DFT results

According to r²SCAN+rVV10 with HSE06 band edges, the point defect Va_Sr in Ba3Sr3Sb2N2 (#194) (in the growth that favours it most) (remark: further charges may be stable) has a defect formation energy at mid-gap of 1.48 eV.
At the r²SCAN+rVV10 level, P63/mmc Os(10-11) on Fm-3m CoSi2(110), fit 3 shows an ideal work of separation (W_sep) of 5.04 J/m^2, a shortest film–substrate distance of 2.29 Å and a contact potential of 0.402 eV.
According to r²SCAN, for the best-conducting or the mean polarisation, Li2Cu9NiGa4S16 (#121) (wavelength: 555, thickness: 200) has a lowest plasmon excitation energy (polarization-averaged or polarized along the best-conducting direction) of 2.02 eV.
At the r2SCAN level, Au2GaBi (#59) shows a Ga-site Vzz of -2.50 ×10²¹ V/m², an EFG asymmetry parameter η at the Ga site of 0.80, an absolute value of the nuclear quadrupole coupling constant of gallium of 10.3 MHz, a highest Ga NQR frequency of 5.70 MHz and a Bi-site Vzz of -13.2 ×10²¹ V/m².
According to r²SCAN+rVV10, NaLiTcBr6 (P-31c) has an energy above the ground-state hull of 15 meV per atom, a crystal binding energy relative to isolated atoms of 3.13 eV per atom and a density of 4.17 g cm⁻³.
At the r²SCANh level, rocksalt BaO (#225) shows a calculated electronic band gap of 3.11 eV. In experiments on it, the band gap is 4.0 eV (rocksalt).
According to r2SCAN, Ti8ON4 (P-4m2) has an average on-site IFC (Ti) of 209 N/m, an average on-site IFC (O) of 197 N/m and an average on-site IFC (N) of 253 N/m.
At the r2SCAN level, PtSnO4 (I41md) (at 300 K) shows a κph ∥ a of 17 W/(m·K) and a κL along b of 17 W/(m·K).
According to rigid-ion Morse (force field), rutile SnO2 (P42/mnm) (-3% biaxial strain in the (100) plane) has a cell volume per atom of 11.6 Å³/atom. Experiment gives unstrained SnO2 (P42/mnm) a volume of 11.91 Å³/atom (diffraction).
At the r²SCAN + SOC level, electron transport in Pd3Bi2S2 (#199) (remark: The undoped crystal's own electrons and holes change the coefficient by 10 μV/K or more up to 10²¹ per cm³ at 300 K, up to 10²¹ at 600 K and up to 10²¹ at 900 K, and the second set's often at heavier doping and lower temperature too. Those values hang on the overlap, and on giving electrons and holes the same relaxation time. r2SCAN can close a real gap) shows a 300 K Seebeck coefficient when doped to 1e+18 carriers per cubic centimeter of -2 uV/K, a 300 K Seebeck coefficient when doped to 1e+19 carriers per cubic centimeter of -2 uV/K, a 300 K Seebeck coefficient when doped to 1e+20 carriers per cubic centimeter of -3 uV/K and a 300 K Seebeck coefficient when doped to 1e+21 carriers per cubic centimeter of -5 uV/K.
At the r2SCAN level, LaMgCuP2 (P3m1) shows an elastic constant C11 of 149 GPa, an elastic constant C12 of 43.1 GPa, an elastic constant C13 of 51.6 GPa, an elastic constant C33 of 133 GPa, an elastic constant C44 of 42.9 GPa and an elastic constant C14 of 5.1 GPa.
At the r2SCAN level, ZrMnAu6 (#12) shows a magnitude of ms(Mn) with SOC of 4.35 Bohr magnetons and a total spin moment (SOC included) of 4.36 μB per formula unit.